First-principles data

Within r2SCAN, SrRuIrAs2 [I-4m2] is found to have a minimum Ir–As interatomic distance of 2.43 Å, a minimum Ru–As interatomic distance of 2.43 Å and a minimum Sr–As interatomic distance of 3.36 Å.
TlAuCl2F2 [C2/c] was studied in r2SCAN+rVV10, where its average QTAIM charge of Tl equals 0.87 e, its average QTAIM charge of Au equals 1.17 e, its average QTAIM charge of Cl equals -0.41 e and its average QTAIM charge of F equals -0.61 e.
Sr2UO2N2 [I4/mmm] was studied in r2SCAN, where its average Bader volume of Sr equals 18.1 Å³, its average Bader volume of U equals 14.2 Å³, its average Bader volume of O equals 18.6 Å³ and its average Bader volume of N equals 14.2 Å³.
Within PBEsol+U+SOC, NdAgSn [P63mc] is found to have a total magnetic moment per atom of 1.00 Bohr magnetons per atom.
Within r2SCAN+rVV10, BaMo3Te3 [P63/m] is found to have an Im ε_inter at ħω = 0.5 eV of 10, an Im ε_inter at ħω = 0.75 eV of 5.6, an Im ε_inter at ħω = 1 eV of 4.5, an Im ε_inter at ħω = 1.25 eV of 2.7, an Im ε_inter at ħω = 1.5 eV of 4.1 and an Im ε_inter at ħω = 2 eV of 8.1.
Within r2SCAN+U, K2MnGeF6 [R-3] is found to have a minimum Mn–F interatomic distance of 2.11 Å, a minimum Ge–F interatomic distance of 2.22 Å and a minimum K–F interatomic distance of 2.69 Å.
The (100) facet of Ni5In [Cmmm] (7.3 Å thick film) was studied in PBEsol, where its total magnetic moment per atom equals 0.30 Bohr magnetons per atom.
Within r2SCAN, MnFe3B4 [Pm] is found to have a m(Mn) of 2.43 μB.
Within HSE06, LiCuMgS2 [Pccm] is found to have a calculated band gap of 3.20 eV.
BF2 [P21/c] was studied in HSE06+D3, where its cell volume per atom equals 13.7 A^3/atom. Measurements on it find a volume of 14.07 Å³/atom (diffraction).
Sc2Hf3N4 [P-3m1] was studied in r2SCAN, where its unscreened intraband plasma energy equals 3.02 eV, its smallest principal value of unscreened ħω_p equals 2.96 eV, its ħω of the lowest plasmon equals 14.71 eV, its −ε′/ε″ (633 nm) equals 0.17, its solar absorptivity of the opaque material equals 50 % and its luminous transmittance of a 10 nm thick film equals 52 %.
PdAsS [P213] was studied in r2SCAN (remark: without LO-TO splitting), where its highest optical phonon frequency at Γ equals 333 cm⁻¹.